| formula | space group | system | functional | remark | result | experimental value |
|---|---|---|---|---|---|---|
| rock-salt CaS | - | -1.5% biaxial strain in the (001) plane | PBE | - | static dielectric constant ε0 11.8 | unstrained CaS (Fm-3m): static permittivity = 9.3 |
| D022 Al3Ti | - | - | LDA | - | atomic volume 15.2 Å3/atom | - |
| Rb3(CN)(N3)Br | P1 | - | HSE06 | - | calculated minimum vertical gap between the valence and conduction bands 6.14 eV | - |
| double perovskite MgPb2TeO6 | Fm-3m | - | HSE06 | - | calculated bandgap energy 4.17 eV | - |
| ScInGaN3 | P3m1 | - | SevenNet-0 (machine-learned potential) | - | heat of formation -0.55 eV/atom | - |
| rhombohedral SnNa2Cl6 | R3 | - | PBEsol | - | largest e33 over all crystal orientations 0.16 C/m2; maximum electromechanical coupling coefficient k_t² 2.2 %; algebraically smallest principal piezoelectric strain constant under a polar-axis field -2.7 pC/N; maximum thickness-shear mode (TSM) coupling k² 6.7 %; highest e31,f of a substrate-clamped film 0.20 C/m2; maximum energy harvesting figure of merit e31,f²/ε 0.7 GPa | - |
| cubic LuB6 | Pm-3m | - | r2SCAN | - | minimum plasma energy over polarizations 5.89 eV; integrated solar absorptance A_sol of an optically flat surface 42 %; plasmonic quality factor −ε1/ε2 at 555 nm 0.00; R(555 nm) 16 %; daylight transmittance at a film thickness of 10 nm 77 %; difference in reflectivity between polarization directions at a wavelength of 555 nm 0 points | - |
| rhombohedral AlLi4H3O2 | R-3m | - | r²SCAN+D4 | - | magnetic moment 0.00 μB/atom | - |
| rhombohedral Zr3Te3S2 | R-3m | - | r2SCAN | - | D_calc 5.61 g/cm³; signed distance to the hull of all other phases (positive above) 56 meV/atom; cohesive energy 5.08 eV/atom; DOS at EF 0.25 per eV per atom | - |
| tetragonal NiNaRb2F6 | I4/mmm | - | r²SCAN+U | the magnetic order is undecided | maximum atomic magnetic moment μ_max 0.90 μ_B; magnetisation μ0M 0.08 T; energy gain of the FM state over the most stable alternative spin configuration 0.0 meV per magnetic atom | - |
| orthorhombic BiLaS3 | Pnma | - | HSE06+D3 | - | calculated minimum vertical gap between the valence and conduction bands 1.86 eV; D_calc 6.37 g/cm³; signed distance to the hull of all other phases (positive above) 14 meV/atom | - |
| monoclinic SOCl2 | P2_1/c | - | r²SCAN+D4 | - | D_calc 2.08 g/cm³; signed distance to the hull of all other phases (positive above) -45 meV/atom | - |
| B11 AgTi | P4/nmm | - | r2SCAN | - | D_calc 7.55 g/cm³; signed distance to the hull of all other phases (positive above) -11 meV/atom; cohesive energy 3.83 eV/atom; DOS at EF 0.33 per eV per atom | - |
| orthorhombic OsAsP | Pmn2_1 | - | r²SCAN+rVV10 | - | atomic volume 15.8 Å3/atom | - |
| tetragonal Sn2Pt13Co5 | P4/mmm | - | PBE | - | maximum atomic magnetic moment μ_max 2.23 μ_B; magnetisation μ0M 0.00 T; magnitude of the spin polarization at the Fermi level 0.0 %; energy gain of the FM state over the most stable alternative spin configuration -11 meV per magnetic atom | - |
| rhombohedral BaCO3 | R3m | - | r²SCAN+rVV10 | - | atomic volume 14.4 Å3/atom | BaCO3 (Pnma): volume = 15.19 Å³/atom (diffraction) |